First-principles data

Y5Fe2O12 [C2] was studied in r2SCAN+U, where its crystal density equals 5.17 g/cc and its ΔE vs. competing phases equals 18 meV/atom.

PbSn3Se4 [Pm-3m] was studied in GGA-PBEsol, where its volume per atom equals 26.8 Å3/atom.

Within GGA-PBEsol, MoCoRhCu [I-4m2] is found to have a heat of formation of 0.06 eV/atom.

Within GGA-PBEsol, Au2S [Pn-3m] is found to have a lowest optical phonon frequency at Γ (imaginary shown as negative) of 18.20 1/cm.

AlGa2Sb3 [P3m1] was studied in GGA-PBEsol, where its stiffness matrix element C33 equals 104.2 GPa, its stiffness matrix element C44 equals 26.79 GPa, its Poisson's ratio (Voigt–Reuss–Hill average) equals 0.258, its Vickers hardness (empirical model) equals 4.591 GPa, its isotropic aggregate V_P equals 4.273 km/s and its transverse elastic wave velocity in the polycrystal equals 2.440 km/s.

Experimentally, Fe2O3 (γ (maghemite)) has a saturation moment per atom of 0.478 μB. Fe2O3 [Pbcn] was studied in GGA-PBE, where its magnetization M equals 0.00 Bohr magnetons per atom.

UB2O6 [Cm] was studied in HSE, where its calculated minimum direct band gap equals 4.83 eV.

Within HSE06@PBE, AlBN2 [P-4m2] (+1% equibiaxial strain in (110)) is found to have a calculated band gap E_g of 4.44 eV.

Within HSE06+D3, GeAsH [P3m1] is found to have a volume per atom of 19.0 Å3/atom.

Within r²SCAN, rock-salt YN (temperature: 300) is found to have a r2SCAN BTE 4ph share of heat-carrying phonon scattering at T = 300 K of 8 % and a cutoff MFP giving half of the total lattice thermal conductivity at 300 K by the BTE with the r2SCAN meta-GGA of 36.7 nm.

GaNaRb2Sb2 [Ibam] was studied in an independent-particle absorption spectrum (r2SCAN+rVV10, shifted to G0W0's gap), where its birefringence at 1064 nm equals 0.252, its real part of the complex refractive index at 1064 nm equals 2.83 and its calculated optical absorption edge minus bandgap equals 0.31 eV.

Experiment gives SrF2 (Fm-3m) a volume of 16.26 Å³/atom (diffraction). Within GGA-PBEsol, cubic SrF2 is found to have a volume per atom of 16.0 Å3/atom.

Within r2SCAN+D3(BJ), Hf3CN2 [P-3m1] is found to have a N(E) within ~0.2 eV of E_F of 0.248 states/eV per atom.

Experimentally, Pb2P2S6 (P21/c) has a density of 4.79 g/cm³ (monoclinic, single crystal, X-ray). Within r2SCAN+rVV10, Pb2P2S6 [P2_1/c] is found to have a crystal density of 4.78 g/cc, a ΔE vs. competing phases of -62 meV/atom and an energy of cohesion of 3.73 eV/atom.

NiRhH2 [C2/m] was studied in GGA-PBEsol, where its heat of formation equals -0.07 eV/atom.

Within r²SCAN, Ta2Se [P4/nmm] is found to have a width of the energy window where the principal components of Re ε differ in sign of 0.00 eV, a C* value in CIELAB colour space of 6, a L* colour parameter of 73, an a* (CIE 1976 L*a*b*) of 4, a CIELAB b* of 4 and a lowest of the three principal plasma energies of 1.71 eV.

ordered AlAs0.5Sb0.5 [P-4m2] was studied in revPBE, where its calculated band gap E_g equals 0.80 eV.

InKCl3F [Pmmn] was studied in r²SCAN, where its magnetization M equals 0.00 Bohr magnetons per atom.

Measurements on SrSe (Fm-3m) find a formation enthalpy of -385.8 kJ/mol (298 K). Within r²SCAN, rock-salt SrSe [Fm-3m] is found to have a heat of formation of -2.38 eV/atom.

ordered Ta0.5Nb0.5C [P4/mmm] was studied in GGA-PBEsol, where its lowest optical phonon frequency at Γ (imaginary shown as negative) equals 180.7 1/cm.

Within r²SCAN, NbMoBe4C4 [P63/mmc] is found to have a crystal density of 5.44 g/cc, an energy of cohesion of 6.07 eV/atom and an electronic DOS g(E_F) of 0.15 per eV per atom.

beta-cristobalite SiO2 [I-42d] was studied in DFT-LDA, where its hole effective mass (harmonic mean over directions) equals 3.154 m_0.

KSc(CO3)2 [R-3m] was studied in r²SCAN, where its volume per atom equals 12.8 Å3/atom.

H2FeO2 [P-3m1] was studied in LDA+U (remark: doubtful: the run may have ended in a false, metastable or unconverged electronic or spin state), where its magnetization M equals 0.80 Bohr magnetons per atom.

Within PBEsol+DMFT at 600 K with a fixed double counting, paramagnetic, Ni5Sc [F-43m] (double counting: fixed, kelvin: 600) is found to have a charge gap of the paramagnetic DMFT solution of 0.0 eV, a DMFT quasiparticle mass enhancement m*/m_b of 1.7, a DMFT Sommerfeld coefficient per mole of formula units of 33.1 mJ/(mol K²), a largest screened local moment along one axis from paramagnetic DMFT of 0.4 Bohr magnetons and a maximum root-mean-square z component of the instantaneous local moment in DMFT of 1.03 Bohr magnetons.

Sn5GdP4 [R-3m] was studied in r²SCAN, where its crystal density equals 5.96 g/cc, its energy of cohesion equals 3.65 eV/atom and its electronic DOS g(E_F) equals 0.32 per eV per atom.

Within HSE06+D3, ScNaCl4 [P2/c] is found to have a calculated minimum direct band gap of 5.36 eV and a crystal density of 2.42 g/cc.

Within GGA-PBE, OsTa [P4/nmm] is found to have a crystal density of 18.88 g/cc, a ΔE vs. competing phases of 53 meV/atom, an energy of cohesion of 8.49 eV/atom and an electronic DOS g(E_F) of 0.89 per eV per atom.

As measured, LiCl (rock-salt, Fm-3m) at ambient pressure has a band gap of 9.5 eV (approximate). Within HSE03, rock-salt LiCl [Fm-3m] (at 6 GPa) is found to have a calculated band gap E_g of 8.04 eV.

In the lab, unstrained ZnO (hexagonal, P63mc) shows an electron mass of 0.27 m_e (300 K). ZnO (+1.2% equibiaxial strain in (0001)) was studied in PBE+D3(BJ), where its electron effective mass m* equals 0.16 m_0.

Y3NaSiS7 [P6_3] was studied in r2SCAN+rVV10, where its heat of formation equals -1.89 eV/atom.

Within GGA-PBEsol, BaRuIrAs2 [I-4m2] is found to have a phonon-limited electrical resistivity at 300 K in the lowest-resistivity direction of 40.45 μΩ cm, a maximum-to-minimum directional resistivity ratio of 1.64, a phonon-limited electrical resistivity at 77 K from the Ziman formula of 8.76 μΩ cm, a temperature coefficient of the phonon-limited resistivity at 300 K of 0.35 % per K, a Drude scattering time τ at 300 K of 9.2 fs and a DFT-PBEsol intraband plasma frequency of 3.38 eV.